Simulation summary

Task: estimate the r²SCAN result for Ba$_3$CO$_5$ (space group C2/m).
Answer: volume 16 Å³ per atom

In experiments on AlF3 (R-3c), the volume is 10.90 Å³/atom (diffraction).
Q: What does DFT-LDA give for rhombohedral AlF$_3$?
A: The volume is 10 Å³ per atom.

Q: What does r²SCAN give for MgN$_2$Zr (space group R$\bar{3}$m)?
A: The volume is 11 Å³ per atom.

Q: What does MACE-MPA-0 (machine-learned potential) give for Ru$_3$Ta$_2$Ti (space group P$\bar{3}$m1)?
A: The volume is 15 Å³ per atom.

Q: What does r²SCAN give for EuGeN (space group P4/nmm)?
A: The volume is 17 Å³ per atom.

Task: estimate the r²SCAN result for Na9NS3 (space group Pm-3m).
Answer: volume 20 Å³ per atom

Q: What does r²SCAN give for LiNb2Ir2Ga2 (space group P-4m2)?
A: The volume is 16 Å³ per atom.

Task: estimate the GGA-PBE result for Ba2LaP2 (space group P-3m1).
Answer: volume 40 Å³ per atom

Task: estimate the r²SCAN+rVV10 result for Ag$_2$Br$_6$Ti (space group R3).
Answer: volume 27 Å³ per atom

Q: What does r²SCAN give for LiTh3AsO5 (space group R-3m)?
A: The volume is 16 Å³ per atom.

Q: What does r²SCAN+U give for CrLi$_2$O$_4$Sr (space group I$\bar{4}$2m)?
A: The volume is 12 Å³ per atom.

In experiments on Nb2O5 (C2/c), the volume is 11.91 Å³/atom (diffraction).
Task: estimate the PBE+D3(BJ) result for Nb$_2$O$_5$ (space group P2$_1$/m).
Answer: volume 13 Å³ per atom

Task: estimate the DFT-LDA result for MgO$_2$Zn (space group P4/mmm).
Answer: volume 9 Å³ per atom

In experiments on NbSi2 (P6222), the volume is 14.60 Å³/atom (diffraction).
Q: What does GGA-PBEsol give for C54 NbSi$_2$?
A: The volume is 14 Å³ per atom.

Q: What does r²SCAN+rVV10 give for Cl$_6$CsKSr$_2$ (space group Pmmn)?
A: The volume is 32 Å³ per atom.

In the lab, unstrained AsGa (F-43m) shows a volume of 22.59 Å³/atom (diffraction).
Q: What does PBE+D4 give for AsGa (biaxially strained by -3% in the (001) plane)?
A: The volume is 22 Å³ per atom.

Task: estimate the r²SCAN+rVV10 result for Cu$_4$Se$_5$W (space group I$\bar{4}$).
Answer: volume 22 Å³ per atom

Experiment gives LaNiOP (P4/nmm) a volume of 16.58 Å³/atom (296 K, diffraction).
Task: estimate the r²SCAN result for LaNiOP (space group P4/nmm).
Answer: volume 17 Å³ per atom

In the lab, unstrained HfN (Fm-3m) shows a volume of 11.53 Å³/atom (diffraction).
Q: What does optB86b-vdW give for B1 HfN (+2% [001] uniaxial strain)?
A: The volume is 12 Å³ per atom.

Q: What does r²SCAN give for Co$_2$Mn$_4$NiPd (space group P4/mmm)?
A: The volume is 13 Å³ per atom.

As measured, YZn (Pm-3m) has a volume of 22.90 Å³/atom (diffraction).
Q: What does AM05 give for B2 YZn (space group Pm$\bar{3}$m)?
A: The volume is 22 Å³ per atom.

Q: What does GGA-PBE give for AgCuIrRu (space group P4mm)?
A: The volume is 15 Å³ per atom.

Q: What does GGA-PBE give for AgLa$_2$ (space group I4/mmm)?
A: The volume is 31 Å³ per atom.

When BrK (Fm-3m) is measured, the volume is 35.69 Å³/atom (diffraction).
Q: What does r²SCAN+rVV10 give for rock salt BrK?
A: The volume is 35 Å³ per atom.

Task: estimate the r²SCAN result for Li6TaNbO8 (space group P2).
Answer: volume 9 Å³ per atom

Q: What does DFT-LDA give for AlI (space group P6$_3$/mmc)?
A: The volume is 31 Å³ per atom.

Q: What does r²SCAN+U give for BrFeO (space group Pmmn)?
A: The volume is 19 Å³ per atom.

Task: estimate the r²SCAN result for Pt$_5$Y (space group P6/mmm).
Answer: volume 18 Å³ per atom

As measured, RhY (Pm-3m) has a volume of 19.77 Å³/atom (diffraction).
Task: estimate the GGA-PBEsol result for B2 RhY.
Answer: volume 19 Å³ per atom

Q: What does r²SCAN+rVV10 give for CsFeScTe$_3$ (space group Cmcm)?
A: The volume is 33 Å³ per atom.

When Li2O (Fm-3m) is measured, the volume is 8.19 Å³/atom (diffraction).
Q: What does GGA-PBEsol give for α-Li$_2$O?
A: The volume is 8 Å³ per atom.

Task: estimate the r²SCAN+rVV10 result for AlClSe (space group Pca2$_1$).
Answer: volume 26 Å³ per atom